DFT results

compound & symmetry & case & functional & result & experimental value \\
\hline
GeSi$_3$ & Fmm2, #42 & - & LAK & calculated direct band gap 0.887 eV & - \\
YSn$_4$As$_5$ & I4/m, #87 & - & r²SCAN & formation enthalpy -0.31 eV atom⁻¹ & - \\
MoMnGaC & P63mc & - & r²SCAN & magnetic moment 0.52 Bohr magnetons per atom & - \\
cubic boron nitride & - & +3% axial strain along [110] at fixed cross-section & GW (G0W0 from PBE) & calculated E$_g$ 5.69 eV & unstrained BN (zincblende, F-43m): band gap 6.4 eV (300 K, indirect) \\
TaPb7Se2 & P3m1 & - & r2SCAN+rVV10, from the Fermi surface & direction-averaged plasma frequency 5.62 eV & - \\
cobalt titanate & R3c, #161 & - & r2SCAN+U & volume 10.3 Å^3/atom & CoTiO3 (R-3): volume 10.27 Å³/atom (diffraction) \\
hexagonal LiO & P63/mmc & - & revPBE+D3 & harmonic average of the effective mass of holes over crystal directions 3.169 m_e & - \\
MnNb2TeS3 & Cc & - & r2SCAN+rVV10 & density 5.65 g cm⁻³; atomization energy per atom 5.18 eV atom⁻¹ & - \\
KPdF$_3$ & Pm-3m, #221 & - & HSE06 & calculated direct band gap 4.04 eV & - \\
L12 TiPd$_3$ & - & - & EAM (force field) & minimum optical phonon frequency ω$_{min}$ at the Γ point (imaginary modes negative) 121.6 cm-1 & - \\
La$_2$PdH$_3$O$_2$ & C2/m, #12 & - & r²SCAN & density 6.40 g cm⁻³; atomization energy per atom 4.97 eV atom⁻¹ & - \\
CaSmCuNiO6 & R3 & - & r²SCAN & density 6.45 g cm⁻³; ΔE vs. competing phases 57 meV/atom & - \\